Computed values

formula, space group, system, functional, result, measured
L12 Pt3Ti, -, evaluated at temperature T = 300 K, DFT (r2SCAN), cubic forces at classical thermal displacements percent of harmonic 17; four phonon percent of heat carrying phonons scattering 8; tunnelling percent of conductivity 2, -
Ga3InSe4, Cm, -, HSE06+D3, theoretical smallest direct gap 1.663 eV, -
LiPbSeF, P4/nmm, -, PET-MAD-S 1.6 (machine-learned potential), volume 19 Å³ per atom, -
GeI2/PtSSe vdW heterojunction, -, -, r2SCAN+rVV10 with HSE06 band edges, electron barrier from the lower sheet into the upper 0.274 eV, -
Zr5Mg, P4/mmm, -, DFT (r2SCAN), "electrons per atom (filled shells, Zr 4d) 3.2; band centre from the Fermi level (filled shells, Zr 4d) -1.40 eV", -
spinel Cr2HgO4, -, -, Boltzmann equation in r2SCAN, "share of the lattice thermal conductivity that is tunnelling between modes at 300 K by the Boltzmann equation in r2SCAN 6.00 %; mean width of the phonons, as a share of their frequency, in r2SCAN at 300 K 1.3 %", -
Co2Ni5Pt2, C2/m, -, DFT (r2SCAN), states at the Fermi level per eV per atom of its element (Co 3d) 1.09; states at the Fermi level per eV per atom of its element (Ni 3d) 0.96; states at the Fermi level per eV per atom of its element (Pt 5d) 0.38, -
GaAcSe2, P21/m, -, r2SCAN+rVV10, mean Bader charge (Ga) 0.41 e; mean Bader charge (Ac) 1.96 e; mean Bader charge (Se) -1.18 e, -
MnSrF5, C2/c, -, r2SCAN+U, energy above hull 10 meV/atom; density 3.94 g/cm³, -
L12 PtMn3, -, -, hybrid DFT (HSE06), density of states within about 0.2 eV of the Fermi level 0.394 states/eV per atom; spin polarisation near the Fermi level -29.61 %; largest spin moment on one atom 4.365 μB, "ordered moment 3 μB (for Mn, 77 K, neutron powder diffraction)"
KTlRe2O8, P-1, -, DFT (r2SCAN), bulk modulus 25 GPa, -
Fr3PoF8, I-42m, -, DFT (r2SCAN), states at the Fermi level per eV per atom of its element (Po 6p) 0.00; states at the Fermi level per eV per atom of its element (F 2p) 0.042, -